- K3TmV2O8 (P-3m1): r2SCAN average volume per atom 16.0 Å³/atom [experiment: volume 16.29 Å³/atom (293 K, diffraction)]
- Lu2Zn17 (R-3m): r2SCAN average volume per atom 15.2 Å³/atom [experiment: volume 15.85 Å³/atom (diffraction)]
- Pt3Sn4Se4 (P1): r2SCAN average volume per atom 22.8 Å³/atom
- HfS2 (R-3m): rev-vdW-DF2 average volume per atom 22.7 Å³/atom